DFT results

Calculations on ZrTaNb$_2$N$_4$ (space group P4mm, #99) with DFT-PBE yield a volume per atom of 11 Å³ per atom.
Calculations on GdTe$_2$ (space group Cmcm, #63) with DFT-r2SCAN yield a formation enthalpy of -1.4 eV atom⁻¹.
Calculations on W$_2$FeB$_2$ (space group P4/mbm, #127) with DFT-PBEsol (remark: the magnetic order is undecided) yield a site magnetic moment (max.) of 1.47 μ_B, a magnetization of 0.37 T, a modulus of the electron spin polarization P(E$_F$) of 44 % and a ferromagnetic stabilization energy relative to the lowest competing magnetic order of 3 meV per magnetic atom.
Calculations on MnPdAs (space group P4/nmm, #129) (transition: Curie) with PBE force theorem yield a Curie-Weiss temperature Θ$_{CW}$ from force-theorem exchange parameters of 424 K, a spin-wave bandwidth (magnetic force theorem) of 79 meV and a spin-wave stiffness constant (magnetic force theorem) of 286 meV Å².
Calculations on ZrTi$_2$HfN$_4$ (space group P4mm, #99) with DFT-r2SCAN yield a C$_{33}$ of 515.5 GPa, a C$_{44}$ of 137.9 GPa, a VRH Poisson's ratio of 0.239, a v$_L$ (polycrystal) of 7.762 km s⁻¹, a speed of sound (shear waves, polycrystal) of 4.548 km s⁻¹ and an elastic Debye temperature θ$_D$ of 678.7 K.
With DFT-r2SCAN, we obtain for alpha-Sc (at 3 GPa) a volume per atom of 24 Å³ per atom. When Sc (P63/mmc) at ambient pressure is measured, the volume is 24.81 Å³/atom (diffraction).
Calculations on LiMn$_2$AsO$_6$ (space group R3, #146) with r2SCAN+U yield a calculated density of 5.07 g/cm3.
With DFT-PBE, we obtain for CsLaCdN$_2$ (space group Cmc2$_1$, #36) (remark: doubtful) a hole conductivity effective mass (directional harmonic mean) of 2.477 m0.
Calculations on Na$_2$LiPb (space group P6$_3$/mmc, #194) with DFT-r2SCAN yield a formation enthalpy of -0.2 eV atom⁻¹.
With LDA (VWN), we obtain for AlN (+3% biaxial strain in the (0001) plane) a calculated E$_g$ (direct) of 3.585 eV. In the lab, unstrained AlN (P63mc) shows a band gap of 6.28 eV.
With GW (G₀W₀@r2SCAN), we obtain for K$_3$VO$_4$ (space group I$\bar{4}$2m, #121) a calculated band gap E$_g$ of 6.7 eV.
With DFT-r2SCAN, we obtain for B1 HfN (wavelength: 633, thickness: 10) a plasma energy (minimum over polarisation directions) of 9.33 eV, a width of the transparency window above the lowest plasmon of 0.13 eV, a reflectivity at 633 nm of 96 %, a plasmonic quality factor −ε$_1$/ε$_2$ at 633 nm of 10.89, a L* value of 97 and a CIELAB a* of -1.
With rev-vdW-DF2, we obtain for GaReNCl$_7$ (space group Cm, #8) a formation enthalpy of -0.8 eV atom⁻¹.
With DFT-HSE06, we obtain for AgBiAs$_2$S$_6$ (space group P312, #149) a calculated E$_g$ (direct) of 2.42 eV, a calculated density of 3.87 g/cm3 and an energy above the lowest-energy combination of other phases of 81 meV per atom.
With DFT-r2SCAN, we obtain for Cs$_3$NbF$_8$ (space group I$\bar{4}$2m, #121) a hydrostatic piezoelectric coefficient d$_h$ of 0.0 pC/N and a maximum shear piezoelectric coefficient of 21.3 pC/N.
Calculations on K$_2$LiBO$_3$ (space group C2, #5) with DFT-r2SCAN yield a volume per atom of 13 Å³ per atom. In experiments on K2LiBO3 (C2), the volume is 13.66 Å³/atom (diffraction).